Calculations on CsS$_3$Sn (P$\bar{1}$) with r2SCAN+rVV10 and r2SCAN yield a Fröhlich α (electrons) of 2.32, a stabilisation energy of the electron polaron of 57 meV, an electron-polaron mass m$_{pol}$ of 1.4 m₀ and a mean longitudinal optical phonon energy of 24 meV. Calculations on Co$_3$Ni (Pmm2) with r2SCAN meta-GGA yield an absorptive part of the interband relative permittivity at 3 eV of 15 and an absorptive part of the interband relative permittivity at 5 eV of 4.2. Calculations on H$_9$Li$_5$Pt$_2$ (I4/mcm) with r2SCAN meta-GGA yield a square root of the per-axis mean-square displacement (MSD) of Li at 0 K of 0.103 Å, a square root of the per-axis mean-square displacement (MSD) of Pt at 0 K of 0.035 Å and a square root of the per-axis mean-square displacement (MSD) of H at 0 K of 0.152 Å. With r2SCAN meta-GGA, we obtain for Ag$_2$MgZn (Fm$\bar{3}$m) a CIE L* of 79, a CIELAB a* (+ red, − green) of 31, a CIELAB b* of 0.00 and a C* value in CIELAB color space of 31. With r2SCAN meta-GGA, we obtain for a BaO$_4$Sr$_3$(201) slab (Cmmm) (outermost layer BaO4Sr3, subsurface BaO4Sr3) a Ba surface-atom displacement along the outward normal, referenced to the slab center of 0.17 Å and a Sr surface-atom displacement along the outward normal, referenced to the slab center of -0.10 Å. Calculations on CsGaHO$_{10}$P$_3$ (C2) with r2SCAN meta-GGA yield a CBM effective mass of 0.50 m₀. Calculations on Tb on Ti's site in beta-Al2TiO5 (Cmcm) (in the growth that favours it most) with r2SCAN with HSE06 band edges (remark: further charges may be stable) yield a formation energy with the Fermi level at midgap of 2.73 eV. With DFT (PBEsol), we obtain for La$_2$SSe$_2$ (Immm) a cell volume per atom of 33 Å3/atom. With r2SCAN+rVV10, we obtain for PdRu$_6$ (R$\bar{3}$m) an enthalpy of formation of 0.1 eV per atom. With r2SCAN+rVV10, we obtain for Fm-3m Al(100) on P-4m2 InGaAs2(112) [zincblende (110)] (remark: this method failed a lab check: work of separation) a work of interfacial separation of 1.02 J/m². Calculations on ErK$_3$O$_6$Tb$_2$ (C2/m) with r2SCAN meta-GGA yield an energy offset between the first and second valence bands of 0.00 eV. With SevenNet-0 (machine-learned potential), we obtain for Al$_2$As$_8$Ga$_5$In (C2) (at 1.5 GPa) a cell volume per atom of 24 Å3/atom. With r2SCAN meta-GGA, we obtain for Au$_5$Cu$_5$Zn$_2$ (C2/m) a zz component of the Zn electric-field-gradient tensor in its principal axis system of 1.12 ×10²¹ V/m², a zinc electric field gradient (EFG) asymmetry parameter of 0.22, a Zn quadrupolar coupling magnitude of 3.31 MHz and a highest nuclear quadrupole resonance frequency of zinc of 0.982 MHz. Calculations on chalcopyrite silver indium sulfide (I$\bar{4}$2d) with r2SCAN meta-GGA yield a largest longitudinal piezoelectric stress constant of 0.38 C/m², a maximum d$_{33}$ over all directions of 8.8 pC/N, a largest piezoelectric shear constant d of 16.8 pC/N, a hydrostatic charge coefficient d$_h$ (absolute value) of 0.0 pC/N, a largest longitudinal open-circuit electric field per unit uniaxial stress of 96.5 mV m/N and a maximum thickness-mode electromechanical coupling coefficient k_t² of 1.8 %. Calculations on C$_6$H$_5$O$_2$N (P$\bar{1}$) with r2SCAN+rVV10 yield a mean onsite force constant of the carbon atoms of 819 N/m, a mean onsite force constant of the hydrogen atoms of 212 N/m, a mean onsite force constant of the oxygen atoms of 462 N/m and a mean onsite force constant of the nitrogen atoms of 656 N/m. Calculations on a HfPt$_2$(331) slab (Fm$\bar{3}$m) with r2SCAN meta-GGA yield a surface energy per unit area of 1.1 J/m². With HSE06 hybrid DFT, we obtain for the hydrogen-silicon pair (H$_{i}$–Si$_{Al}$) in rhombohedral lanthanum aluminate (R$\bar{3}$c) a binding energy (neutral pair from neutral constituents, positive = bound) of 2.32 eV. With r2SCAN+rVV10, we obtain for RbTlSnS3 (Cmcm) an effective mass of electrons along the crystallographic a axis of 0.23 m₀, a c-axis electron effective mass of 2.3 m₀ and an electron effective mass along the b axis of 2.6 m₀. Calculations on C$_4$H$_9$NO$_4$S (Pc) with r2SCAN+rVV10 yield a distance to the convex hull of 98 meV atom⁻¹, a crystal binding energy relative to isolated atoms of 4.37 eV per atom and a volumetric mass density of 1.59 g/cm³. With r2SCAN meta-GGA, we obtain for Pa$_5$Zr (C2/m) a reflectivity for light of wavelength 450 nm of 67 %, a reflectivity for light of wavelength 550 nm of 72 %, a reflectivity for light of wavelength 633 nm of 75 % and a reflectivity for light of wavelength 650 nm of 76 %. With r2SCAN meta-GGA, we obtain for As$_4$Ca$_2$HfSc (P2/m) a stiffness matrix element C$_{46}$ of 20.6 GPa. Calculations on ferroelectric lithium tantalate (R3c) with HSE06 hybrid DFT yield a theoretical direct gap E$_g$^dir of 5.46 eV and a theoretical band gap including spin-orbit coupling of 5.31 eV. Experimentally, it has a smallest direct gap of 4.9 eV (298 K) and a band gap of 4.5 eV (UV absorption edge). With HISS, we obtain for AuLa$_2$LiO$_2$Te$_2$ (P$\bar{4}$m2) (+0.75% biaxial strain in the (001) plane) a theoretical min. direct gap of 2.523 eV, an E$_{strain}$ of 0.969 meV atom⁻¹ and a direction-averaged in-plane stress σ$_{ip}$ (positive for tension) of 0.945 GPa. With r2SCAN meta-GGA, we obtain for Ga$_3$RhTa$_2$ (P6$_3$/mmc) an ω$_p$ of 3.15 eV, a root-mean-square Fermi velocity of 3.36 ×10⁵ m/s, a ρλ of 18.1 ×10⁻¹⁶ Ω m², a lowest free-carrier plasma energy of 2.84 eV, a maximum Drude plasma frequency of 3.70 eV and a product of resistivity and electron mean free path along the most favourable axis of 12.9 ×10⁻¹⁶ Ω m². With r2SCAN meta-GGA, we obtain for HfMnSi$_2$Zr (C2/m) a stiffness matrix element C$_{44}$ of 120 GPa, a stiffness matrix element C$_{55}$ of 96.3 GPa, a stiffness matrix element C$_{66}$ of 117 GPa, a stiffness matrix element C$_{15}$ of 0.2 GPa, a stiffness matrix element C$_{25}$ of -0.8 GPa and a stiffness matrix element C$_{35}$ of 6.4 GPa. With HSE06 hybrid DFT, we obtain for FeMoF6 (P2/c) a total magnetic moment per atom of 0.2 μB per atom. Calculations on BaCd3Se4 (P63/mmc) with HSE06 hybrid DFT yield a cell volume per atom of 26 Å3/atom. With HSE06+D3(BJ), we obtain for NbRe3Se6Te2 (P3m1) a mean density of states in a window of roughly ±0.4 eV centred on E$_F$ of 0.491 states/eV per atom. Calculations on AlHSnSr (P3m1) with r2SCAN+D3(BJ) yield an enthalpy of formation of -0.6 eV per atom. With r2SCAN meta-GGA, we obtain for KIn4S5Cl (P21/m) a zz component of the K electric-field-gradient tensor in its principal axis system of -1.01 ×10²¹ V/m², a potassium electric field gradient (EFG) asymmetry parameter of 0.55, a K quadrupolar coupling magnitude of 1.48 MHz, a highest nuclear quadrupole resonance frequency of potassium of 0.774 MHz, a zz component of the Cl electric-field-gradient tensor in its principal axis system of -5.97 ×10²¹ V/m² and a chlorine electric field gradient (EFG) asymmetry parameter of 0.45. With r2SCAN meta-GGA, we obtain for Sb$_2$Ti$_8$W (Immm) an ω$_p$ of 1.67 eV, a root-mean-square Fermi velocity of 1.81 ×10⁵ m/s, a ρλ of 35.1 ×10⁻¹⁶ Ω m², a lowest free-carrier plasma energy of 1.09 eV, a maximum Drude plasma frequency of 1.95 eV and a product of resistivity and electron mean free path along the most favourable axis of 28.1 ×10⁻¹⁶ Ω m². Calculations on a ScGe/SiGe(110) Schottky junction with r2SCAN with HSE06 band edges yield an n-type barrier height of 0.65 eV and a p-type barrier height of 0.39 eV.